triclinic HfZrO4(001) [baddeleyite (001)]/chalcopyrite CuBS2(101) heterojunction by r2SCAN+rVV10 with HSE06 band edges => valence band lineup (film measured from the substrate) -2.36 eV, conduction band lineup (film measured from the substrate) 0.27 eV
tetragonal Au3Ba2In4Sb (P-4m2), 121Sb Mössbauer spectrum by DFT-r2SCAN => δ(Sb) relative to InSb -1.46 mm/s, eQV_zz(Sb) 7.48 mm/s, electric field gradient Vzz at Sb -17.1 ×10²¹ V/m², Sb-site field-gradient asymmetry parameter 0.00
monoclinic SSe3Sn4 (Pm) by DFT-HSE06 => theoretical VBM–CBM gap 1.1 eV; vs measured: SSe3Sn4 (alloy, Pnma): band gap = 0.99 eV (77 K)
theta-Al2O3 (C2/m) by DFT-r2SCAN => effective mass of holes at 36° to the bc-plane normal 2.5 m0, hole effective mass at 36° from the c axis 2.7 m0, effective hole mass parallel to b 6.2 m0
orthorhombic Ba2Mn3O7Y (Pmmm) by r2SCAN+U => logarithmic derivative of the magnetic moment with respect to volume 0.30, K 123 GPa
trigonal N3Y2Zr (P-3m1), under 8 GPa by DFT-HSE06 => lowest zone-centre optic mode frequency (negative when imaginary) 145.6 cm-1
BaZrGe3O9 (P-6c2) by DFT-r2SCAN => energy above hull (E_hull) 12 meV/atom, E_coh 5.69 eV per atom, ρ 4.47 g/cm³
LiCe2GaS5 (Cmc21) by DFT-r2SCAN => energy above hull (E_hull) 32 meV/atom, E_coh 4.86 eV per atom, ρ 4.53 g/cm³
monoclinic IrNiSr6 (C2/m) by r2SCAN+rVV10 => bulk modulus K 18 GPa
Pb3CdBi (P21/m) by DFT-HSE06 => bulk modulus K 30 GPa
tetragonal Cu2PdZr2 (P4/mbm) by DFT-r2SCAN => mean Zr Bader volume 14.2 Å^3, mean Pd Bader volume 22.2 Å^3, mean Cu Bader volume 16.5 Å^3
Sr6(BP4O16)(PO4) (I-4c2) by DFT-r2SCAN => average volume per atom 14 Å3/atom; vs measured: volume = 14.22 Å³/atom (298 K, diffraction)
NaSbSe2 (C2/c) by DFT-r2SCAN => ion-clamped dielectric constant (r²SCAN) 9.67
ScGe (Cmcm) by DFT-r2SCAN => unscreened plasma frequency 4.0 eV, RMS Fermi speed 0.50 ×10⁶ m/s, sum of the spin-up and spin-down DOS at the Fermi energy 0.47 per eV per atom, total e–ph coupling constant 0.27, electron-phonon coupling parameter for transport 0.31, phonon energy at which the cumulative transport electron-phonon coupling reaches half its total 22 meV
trigonal GeS2 (P3121) by DFT-HSE06 => theoretical smallest direct gap 3.06 eV
rhombohedral NO3Zr6 (R32), R32 configuration, 0% heteroatomic pairs by DFT-r2SCAN => enthalpy of formation -2.2 eV per atom
orthorhombic As4Rb2Zn5 (Cmcm) by DFT-HSE06 => theoretical VBM–CBM gap 1.1 eV
rhombohedral BPd6Y2 (R-3m) by DFT-r2SCAN => absorptive part ε2 of the interband dielectric function averaged from 800 to 2500 nm 33
Y2Ti3B2 (P21/c) by DFT-r2SCAN => total magnetic moment per atom 0.1 μ_B/atom
type-II clathrate Na3Si17 by HSEsol => enthalpy of formation 0.0 eV per atom
tetragonal CrN4SZn4 (I-4), Li_Zn by r2SCAN+rVV10, against HSE06's band edges => depth of the donor charge transition level from the CBM 1.69 eV
cubic Ag3Sn (Fm-3m) by DFT-r2SCAN => spectral reflectance R(λ) at 450 nm 65 %, spectral reflectance R(λ) at 550 nm 65 %, spectral reflectance R(λ) at 633 nm 63 %, spectral reflectance R(λ) at 650 nm 63 %
Ba2La4Bi3N2 (I4/mmm) by r2SCAN+rVV10 => DOS at the Fermi level 0.29 per eV per atom
monoclinic Eu2F8Rb (C2/m), calculated at 300 K by DFT-r2SCAN => 50% quantile of the κL-weighted phonon frequency distribution 52 cm-1, 90% quantile of the κL-weighted phonon frequency distribution 175 cm-1